The ionization potential is 589 kJ/mol for thallium, 716 kJ/mol for lead, 703 kJ/mol for bismuth and 812 kJ/mol for polonium.